DFT results

ZnAs<sub>2</sub> [P2<sub>1</sub>/c], at a temperature of 300 K
functional: r2SCAN meta-GGA
force from third-order IFCs as % of that from second-order IFCs at classical thermal displacements: 17
percent of heat-carrying phonon scattering due to four-phonon processes: 7
percentage contribution of tunneling to thermal conductivity: 2

Sn<sub>2</sub>Al<sub>3</sub>PtY<sub>3</sub> [P-62m]
functional: r2SCAN meta-GGA
cell volume per atom: 21.9 Å³/atom

orthorhombic ZnCl<sub>2</sub>
functional: r2SCAN+rVV10 and r2SCAN
α<sub>e</sub>: 2.18
e⁻ polaron binding energy: 60 meV
m*<sub>pol</sub> (electron): 0.66 m₀
hole–LO-phonon Fröhlich coupling α<sub>h</sub>: 4.61
polaronic binding energy of a hole: 132 meV
mean LO phonon frequency ω<sub>LO</sub>: 27 meV

LiSrBi [Pnma], holes
functional: r2SCAN + spin-orbit coupling
remark: The undoped crystal's own electrons and holes change the coefficient by 10 μV/K or more up to 10¹⁸ per cm³ at 600 K and up to 10¹⁹ at 900 K, and the second set's often at heavier doping and lower temperature too. Those values hang on the gap, and on giving electrons and holes the same relaxation time. r2SCAN usually makes a gap too narrow
Seebeck coefficient at 600 K and a carrier concentration of 1e+18 cm⁻³: 351 μV/K
Seebeck coefficient at 600 K and a carrier concentration of 1e+19 cm⁻³: 247 μV/K
Seebeck coefficient at 600 K and a carrier concentration of 1e+20 cm⁻³: 103 μV/K

InCrHf<sub>2</sub> [P4/mmm]
functional: PET-OMat-S (machine-learned potential)
heat of formation: -0.05 eV atom⁻¹

TiPtSr<sub>2</sub>O<sub>6</sub> [P2<sub>1</sub>/c]
functional: r2SCAN meta-GGA
heat of formation: -2.59 eV atom⁻¹

C<sub>14</sub>H<sub>14</sub>MnN<sub>2</sub>O<sub>5</sub>S<sub>2</sub> [C2/c], (001) facet, H (out of CHS) termination above half a layer of H, CS (out of CHS), H, C, 2 C, O, CH, C, HO, C, N, H, H, MnO, H, H, N, C, HO, C, CH, O, 2 C, C, H and CHS
functional: r2SCAN+rVV10
shift of the outer H atoms toward the vacuum, relative to the slab midplane: 0.01 Å

Pb<sub>2</sub>BaN<sub>2</sub> [P-3m1]
functional: HSE06 hybrid DFT
calculated lowest direct band-gap energy E<sub>dir</sub>: 1.015 eV

ZnAg<sub>5</sub>Sb [P4/mmm]
functional: r2SCAN meta-GGA
absorption cross section per unit volume of a small sphere in water from 400 to 700 nm: 22 μm²/μm³
absorption cross section per unit volume of a small sphere in water from 700 to 1350 nm: 2.2 μm²/μm³

CuNaF<sub>3</sub> [P2<sub>1</sub>/c]
functional: r2SCAN+U
magnetic moment per atom: 0.00 μB per atom

CuCaO<sub>2</sub> [Cmcm]
functional: r2SCAN meta-GGA
mean local plus induced spin moment per Cu atom: 0.64 μ_B

bilayer NaTaCl6
functional: r2SCAN+rVV10
work of separation: 0.219 J m⁻²
interlayer shear force constant per unit area: 15.0 GPa/nm
vertical separation Δz from the lower layer's top atom to the upper layer's bottom atom: 0.130 Å

VFe2Co [Fm-3m]
functional: r2SCAN meta-GGA
saturation magnetisation μ_0M_s: 1.36 T
spin polarization at E<sub>F</sub>: 25 %

rutile GeO<sub>2</sub>
functional: B3LYP
calculated electronic band gap: 3.65 eV
expt.: band gap 4.6 eV (rutile, single crystal, spectroscopic ellipsometry)

Ba<sub>6</sub>Ti<sub>4</sub>O<sub>15</sub> [P4/nmm]
functional: r2SCAN+U+rVV10
average surface energy of the equilibrium crystal shape: 0.81 J m⁻²
relative area of the most exposed facet family in the Wulff construction: 54 %
flatness of the Wulff construction: 2.27
elongation of the equilibrium morphology: 1
sphericity of the Wulff shape: 0.80
formation energy of a 5 nm nanoparticle: -3.138 eV atom⁻¹

Y<sub>3</sub>Fe<sub>4</sub>CmO<sub>12</sub> [Pm]
functional: r2SCAN+U
E<sub>VBM</sub> − E<sub>VBM</sub>(opposite spin): 0.19 eV
width of the fully spin-polarized energy window above the CBM: 0.00 eV

CdCu<sub>2</sub>GeTeSe<sub>3</sub> [Cm], (20-1) facet, CdSe<sub>2</sub> termination above Ge
functional: r2SCAN+rVV10
workfunction: 5.34 eV

Ti<sub>3</sub>GeN [Cmcm]
functional: anisotropic Eliashberg theory in r2SCAN
T<sub>c</sub> (anisotropic Eliashberg, r2SCAN, any SOC correction included): 0.0 K

ZnCo<sub>4</sub>Nb [F-43m]
functional: r2SCAN meta-GGA
interband imaginary permittivity ε″ at 3 eV: 23
interband imaginary permittivity ε″ at 5 eV: 10

Fe<sub>3</sub>HoB<sub>2</sub> [P6/mmm]
functional: HSE06 hybrid DFT
magnetic moment per atom: 1.69 μB per atom

Ti<sub>5</sub>HfC<sub>6</sub> [C2/m]
functional: r2SCAN meta-GGA
elastic modulus c<sub>11</sub>: 506 GPa
elastic modulus c<sub>12</sub>: 131 GPa
elastic modulus c<sub>13</sub>: 133 GPa
elastic modulus c<sub>22</sub>: 506 GPa
elastic modulus c<sub>23</sub>: 134 GPa
elastic modulus c<sub>33</sub>: 505 GPa

Au<sub>5</sub>Ba [P6/mmm]
functional: r2SCAN meta-GGA
Fermi-level DOS projected onto Ba 5d orbitals (per eV per Ba atom): 0.83
Fermi-level DOS projected onto Au 5d orbitals (per eV per Au atom): 0.13

Co(10-10)/ML MoSSe (Se side down) contact
functional: r2SCAN+rVV10
work of adhesion W<sub>adh</sub> for rigid separation: 1.098 J m⁻²
interlayer distance: 2.225 Å
contact work function: 4.828 eV
change in vacuum level upon adsorption of the 2D material: 0.302 eV

Hg<sub>3</sub>Rb<sub>2</sub>S<sub>4</sub> [Ibam], F at the S position (F<sub>S</sub>)
functional: r2SCAN+rVV10 with HSE06 band edges
(+1/−1) CTL above the VBM: 1.52 eV
(+1/−1) CTL below the CBM: 1.21 eV